Computed values

| crystal | symmetry | case | functional | result | measured |
|---|---|---|---|---|---|
| CsCl-type LaMg | - | - | HSE06 | a-axis lattice constant 3.981 Å | a = 3.973 Å (CsCl type) |
| In3GaP2Sb2 | C2 | +3% biaxial strain in the (100) plane | r2SCAN | a-axis lattice constant 13.28 Å; b-axis length 6.317 Å; c 6.304 Å; theoretical density 5.106 g/cm3; mean nearest-neighbor separation 2.552 Å; shortest Ga–neighbor distance in the first coordination shell 2.413 Å | - |
| rhombohedral CsGeCl3 | - | - | PBE | a-axis lattice constant 7.751 Å; c 9.771 Å | - |
| trigonal Co4Nb2O9 | P-3c1 | - | r2SCAN+U | a-axis lattice constant 5.183 Å; c 14.096 Å | a = 5.177, c = 14.168 Å (diffraction) |
| tetragonal Ag5ZnSb | P4/mmm | indium dopant on a zinc site, 25% In | PBEsol | a-axis lattice constant 4.059 Å; c 8.008 Å; average distance from the dopant site to its 12 nearest neighbors 2.898 Å; volume change per atom 1.421 % | - |
| orthorhombic CaH2F4 | Fddd | - | HSE06 | a-axis lattice constant 5.576 Å; b-axis length 10.12 Å; c 10.73 Å; theoretical density 2.590 g/cm3; mean nearest-neighbor separation 1.310 Å; separation of the closest pair of atoms 1.134 Å | CaH2F4 (phase not stated): density 2.613 g/cm³ |
| BaZrSn2O7 | C2 | - | HSE06 | a-axis lattice constant 7.603 Å; b-axis length 9.180 Å; c 5.222 Å; theoretical density 5.331 g/cm3; mean nearest-neighbor separation 2.006 Å; mean separation ⟨d⟩ between zirconium and its 6 closest neighbors 2.109 Å | - |
| wurtzite InAs | - | selenium dopant on an indium site, 1 in 18 | r2SCAN | a-axis lattice constant 4.330 Å; c 7.078 Å; average distance from the dopant site to its 4 nearest neighbors 2.707 Å; volume change per atom 0.879 % | - |
| double perovskite NaLa2TaO6 | - | - | r2SCAN | a-axis lattice constant 5.692 Å; b-axis length 5.974 Å; c 9.883 Å; theoretical density 6.912 g/cm3; mean nearest-neighbor separation 2.101 Å; interaxial angle β in the conventional cell 124.3 degrees | - |
| monoclinic GeBiS | C2/m | - | r2SCAN+rVV10 | a-axis lattice constant 14.73 Å; b-axis length 3.343 Å; c 7.131 Å; theoretical density 6.456 g/cm3; mean nearest-neighbor separation 2.425 Å; interaxial angle β in the conventional cell 113.2 degrees | - |
| trigonal Sr6RhPt | P-31c | aluminum dopant on a platinum site, 1 in 4 | r2SCAN | a-axis lattice constant 7.410 Å; c 14.40 Å; average distance from the dopant site to its 6 nearest neighbors 3.278 Å; volume change per atom 2.698 % | - |
| monoclinic HgSb4S8 | C2/c | - | SCAN | a-axis lattice constant 22.063 Å; b-axis length 3.944 Å; c 30.534 Å; β angle 104.43 degrees | - |
| A15 Cr3Pt | - | tin dopant on a platinum site, 12.5% Sn | r2SCAN | a-axis lattice constant 4.654 Å; average distance from the dopant site to its 12 nearest neighbors 2.661 Å; volume change per atom 1.137 % | - |
| orthorhombic LaRhO3 | Pnma | - | vdW-DF3-opt2 | a-axis lattice constant 5.802 Å; b-axis length 7.879 Å; c 5.467 Å | a = 5.7, b = 7.897, c = 5.524 Å (294 K, diffraction, on the paper's own axes) |
| WPO5 | C2/c | Se substituting for O (site 3 of 3), 1 in 20 | r2SCAN | a-axis lattice constant 7.171 Å; b-axis length 8.041 Å; c 7.255 Å; ⟨dNN⟩ at the dopant site 2.142 Å; volume change per atom 3.507 % | - |
| tetragonal AmOBr | P4/nmm | - | rev-vdW-DF2 | a-axis lattice constant 3.940 Å; c 7.824 Å; theoretical density 9.268 g/cm3; mean nearest-neighbor separation 2.601 Å | a = 3.982, c = 7.644 Å (diffraction) |